Simulation summary

formula & space group & system & functional & remark & enthalpy of formation [eV/atom] & measured \\
\hline
RuAs4 & P-1, no. 2 & - & LDA & doubtful: it includes the strain energy of another functional's geometry & -0.19 & - \\
V2Cr4Si5 & Ibam & - & r2SCAN & - & -0.35 & - \\
Y2AuAl2 & P4/mbm & - & r2SCAN & - & -0.65 & - \\
AuGeP2 & I-42d, no. 122 & - & HSE06 & doubtful: it includes the strain energy of another functional's geometry & 0.04 & - \\
Zr3RuCu2 & P4/mmm, no. 123 & - & r2SCAN & - & -0.30 & - \\
PdPt3Ge2 & Pmc21, no. 26 & - & HSE06 & - & -0.61 & - \\
HfMnRhGe & F-43m, no. 216 & - & BLYP & - & -0.34 & - \\
Ca2Fe2(CO3)5 & P1, no. 1 & - & r2SCAN & - & -1.86 & - \\
CdInSbTe & R3m, no. 160 & - & r2SCAN & - & -0.39 & - \\
Ba2In7Sn & P-4m2, no. 115 & - & r2SCAN & - & -0.49 & - \\
Hf5Ga3 & P63/mcm, no. 193 & - & r2SCAN & - & -0.52 & formation enthalpy -360 kJ/mol (by direct synthesis calorimetry) \\
tetragonal SrCuO2 & - & - & r2SCAN & - & -1.93 & - \\
VPd6Zn & P4/mmm, no. 123 & - & r2SCAN & - & -0.34 & - \\
NpAm6O12 & R-3, no. 148 & - & r2SCAN+U & - & -3.37 & - \\
KNa2MgH5 & Immm & - & r2SCAN & - & -0.30 & - \\
C15H14F2N2O & P21212, no. 18 & - & r2SCAN+rVV10 & - & -0.24 & - \\
Na6CaBr8 & Fm-3m & - & HSE06 & - & -1.82 & - \\
Ag7Cd & Fm-3m, no. 225 & - & SCAN+rVV10 & - & -0.03 & - \\
Pb3SnSe3Te & Amm2, no. 38 & - & r2SCAN & - & -0.56 & - \\
LiHgPb2 & P4/mmm, no. 123 & - & r2SCAN & - & -0.17 & - \\
RbTaCl6 & C2/c, no. 15 & - & r2SCAN+rVV10 & - & -1.89 & RbTaCl6 (phase not stated): formation enthalpy -1363.9 kJ/mol (single crystal, 298 K) \\
Co2B & I4/mcm, no. 140 & magnetic ordering: ferromagnetic & N12 & - & -0.37 & - \\
USnS4 & C2/m, no. 12 & - & r2SCAN+rVV10 & - & -0.94 & - \\
ThCr2Si2-type LaPd2As2 & - & - & MS2 & - & -0.96 & - \\
NaPtAlO4 & Imma, no. 74 & - & r2SCAN & - & -1.90 & - \\
Ta4AlC3 MAX phase & - & - & vdW-DF2 & - & -0.45 & - \\
Ca3Cu3(AsO4)4 & P21/c, no. 14 & - & r2SCAN & - & -1.80 & - \\
Mg2RhGe & P63/mmc, no. 194 & - & LDA & - & -0.53 & - \\
SnGe4C & I-4m2, no. 119 & - & PET-OMat-S (machine-learned potential) & - & 0.48 & - \\
Y4NiRu3 & I4/mmm, no. 139 & - & r2SCAN & - & -0.33 & - \\
KAgScCl5 & C2/c, no. 15 & - & r2SCAN+rVV10 & - & -1.98 & - \\
Li2DySbS4 & P2/m, no. 10 & - & r2SCAN & - & -1.43 & - \\